Calculated properties

| compound | space group | system | theory | result | observed |
|---|---|---|---|---|---|
| TiHf2CN2 | P-3m1 | - | PET-OMat-S (machine-learned potential) | wavenumber of the lowest-lying optical phonon at the Brillouin zone centre (negative if imaginary) 112.6 cm^-1 | - |
| BeWO4 | F-43m | - | PBEsol | wavenumber of the lowest-lying optical phonon at the Brillouin zone centre (negative if imaginary) 32.72 cm^-1; direction-averaged optical dielectric constant 2.457; static refractive index n(0) averaged over directions 1.567; refractive index difference n_e − n_o 0.000 | - |
| magnesite (MgCO3) | R-3c | - | PBEsol | wavenumber of the lowest-lying optical phonon at the Brillouin zone centre (negative if imaginary) 213.2 cm^-1; directionally averaged lattice thermal conductivity κ_L at 300 K 15.83 W/m-K; κ_lat ⊥ c at 300 K 15.81 W/m-K; lattice contribution to the c-axis thermal conductivity at 300 K 15.86 W/m-K; directionally averaged lattice thermal conductivity at 300 K without isotope scattering 16.16 W/m-K | thermal conductivity 5.83 W/(m K) (magnesite, polycrystal, 298 K), thermal conductivity 5.84 W/(m K) (magnesite, 293 K), thermal conductivity 7.95 W/(m K) (polycrystal, 99% dense, 308 K, measured on a machined disk) |
| TaHfN2 | P-6m2 | - | SevenNet-0 (machine-learned potential) | wavenumber of the lowest-lying optical phonon at the Brillouin zone centre (negative if imaginary) 97.56 cm^-1 | - |
| NiPtK4H4 | P4/mmm | -1% axial strain in the [110] direction | PBEsol | wavenumber of the lowest-lying optical phonon at the Brillouin zone centre (negative if imaginary) 33.53 cm^-1 | - |
| GaCaSiH | P3m1 | (0001) in-plane biaxial strain of +1.5% | MACE-MPA-0 (machine-learned potential) | wavenumber of the lowest-lying optical phonon at the Brillouin zone centre (negative if imaginary) 140.1 cm^-1 | - |
| CdTi2 | I4/mmm | (001) in-plane biaxial strain of -0.8% | MACE-MPA-0 (machine-learned potential) | wavenumber of the lowest-lying optical phonon at the Brillouin zone centre (negative if imaginary) 104.7 cm^-1 | - |
| B2 ruthenium aluminide | Pm-3m | +2.4% biaxial strain in (001), no Poisson relaxation | SevenNet-0 (machine-learned potential) | wavenumber of the lowest-lying optical phonon at the Brillouin zone centre (negative if imaginary) 150.9 cm^-1 | - |
| CuS (copper monosulfide) | P63/mmc | - | PBEsol | wavenumber of the lowest-lying optical phonon at the Brillouin zone centre (negative if imaginary) 89.52 cm^-1 | - |
| TaWTiC | P-6m2 | - | PET-OMAD-S (machine-learned potential) | wavenumber of the lowest-lying optical phonon at the Brillouin zone centre (negative if imaginary) -41.79 cm^-1 | - |
| Al3NiPtIr | P4mm | - | r²SCAN | wavenumber of the lowest-lying optical phonon at the Brillouin zone centre (negative if imaginary) 74.98 cm^-1; basal-plane ρ_e-ph at 300 K 12.84 micro-ohm cm; phonon resistivity ρ_ph parallel to c at T = 300 K 13.29 micro-ohm cm; λ_ep 0.428; electron MFP at 300 K 17.31 nm | - |
| wurtzite AlN | P63mc | +3% uniaxial strain along [1-100] | PBEsol | wavenumber of the lowest-lying optical phonon at the Brillouin zone centre (negative if imaginary) 235.1 cm^-1; directionally averaged lattice thermal conductivity κ_L at 300 K 271.8 W/m-K; κ_lat ⊥ c at 300 K 280.9 W/m-K; lattice contribution to the c-axis thermal conductivity at 300 K 253.4 W/m-K; directionally averaged lattice thermal conductivity at 300 K without isotope scattering 272.0 W/m-K | unstrained AlN (P63mc): thermal conductivity 170 W/(m K) (packaging material); unstrained AlN (wurtzite, P63mc): thermal conductivity 2.85 W/(cm K) (300 K, highest measured value), thermal conductivity 180 W/(m K) (ceramic) |
| clausthalite (lead selenide) | - | (001) in-plane biaxial strain of +0.75% | PBEsol | wavenumber of the lowest-lying optical phonon at the Brillouin zone centre (negative if imaginary) 38.28 cm^-1; directionally averaged lattice thermal conductivity κ_L at 300 K 1.500 W/m-K; κ_lat ⊥ c at 300 K 1.419 W/m-K; directionally averaged lattice thermal conductivity at 300 K without isotope scattering 1.506 W/m-K | unstrained PbSe (Fm-3m): thermal conductivity 1.6 W/(m K) (300 K, experimental lattice conductivity quoted from El-Sharkawy 1983); unstrained PbSe (cubic, Fm-3m): thermal conductivity 1.7 W/(m K) (single crystal, 300 K) |
| ScInN2 | P4/mmm | - | PBEsol | wavenumber of the lowest-lying optical phonon at the Brillouin zone centre (negative if imaginary) 149.7 cm^-1 | - |
| half-Heusler CoZrAs | - | - | PBEsol | wavenumber of the lowest-lying optical phonon at the Brillouin zone centre (negative if imaginary) 222.8 cm^-1; direction-averaged optical dielectric constant 18.01; directionally averaged lattice thermal conductivity κ_L at 300 K 22.31 W/m-K; directionally averaged lattice thermal conductivity at 300 K without isotope scattering 23.00 W/m-K; static refractive index n(0) averaged over directions 4.244; refractive index difference n_e − n_o 0.000 | - |
| Ti2RuAl5 | P4/mmm | - | PBEsol | wavenumber of the lowest-lying optical phonon at the Brillouin zone centre (negative if imaginary) 86.35 cm^-1 | - |
| low cristobalite (silica) | - | - | PET-OMAD-S (machine-learned potential) | wavenumber of the lowest-lying optical phonon at the Brillouin zone centre (negative if imaginary) 38.63 cm^-1 | - |
| 2H-silicon carbide | P63mc | strained +1.5% in shear between [0001] and [11-20] | PBEsol | wavenumber of the lowest-lying optical phonon at the Brillouin zone centre (negative if imaginary) 255.7 cm^-1; directionally averaged lattice thermal conductivity κ_L at 300 K 481.8 W/m-K; κ_lat ⊥ c at 300 K 501.4 W/m-K; lattice contribution to the c-axis thermal conductivity at 300 K 442.6 W/m-K; directionally averaged lattice thermal conductivity at 300 K without isotope scattering 542.4 W/m-K | unstrained SiC (4H, P63mc): thermal conductivity 345 W/(m K) (single crystal, along c, 300 K, semi-insulating); unstrained SiC (hexagonal (listed as wurtzite), P63mc): thermal conductivity 4.9 W/(cm K); unstrained SiC (hexagonal α, P63mc): thermal conductivity 490 W/(m K) (single crystal, in the basal plane, 298 K) |
| Ga2PAs | R-3m | - | PBEsol | wavenumber of the lowest-lying optical phonon at the Brillouin zone centre (negative if imaginary) 100.5 cm^-1 | - |
| rhombohedral BTO | R3m | pressure: 2.5 GPa | PBEsol | wavenumber of the lowest-lying optical phonon at the Brillouin zone centre (negative if imaginary) 160.0 cm^-1 | - |
| TaWMoC2 | R3m | - | PBEsol | wavenumber of the lowest-lying optical phonon at the Brillouin zone centre (negative if imaginary) 101.6 cm^-1 | - |
| vacancy-ordered double perovskite cesium tin(IV) chloride | Fm-3m | pressure: 6 GPa | PBEsol | wavenumber of the lowest-lying optical phonon at the Brillouin zone centre (negative if imaginary) 68.95 cm^-1; directionally averaged lattice thermal conductivity κ_L at 300 K 1.687 W/m-K; directionally averaged lattice thermal conductivity at 300 K without isotope scattering 1.703 W/m-K | - |
| InAl3N4 | Pm-3m | - | LDA | wavenumber of the lowest-lying optical phonon at the Brillouin zone centre (negative if imaginary) 189.9 cm^-1 | - |
| hexagonal close-packed rhenium | - | - | r²SCAN | wavenumber of the lowest-lying optical phonon at the Brillouin zone centre (negative if imaginary) 24.04 cm^-1 | - |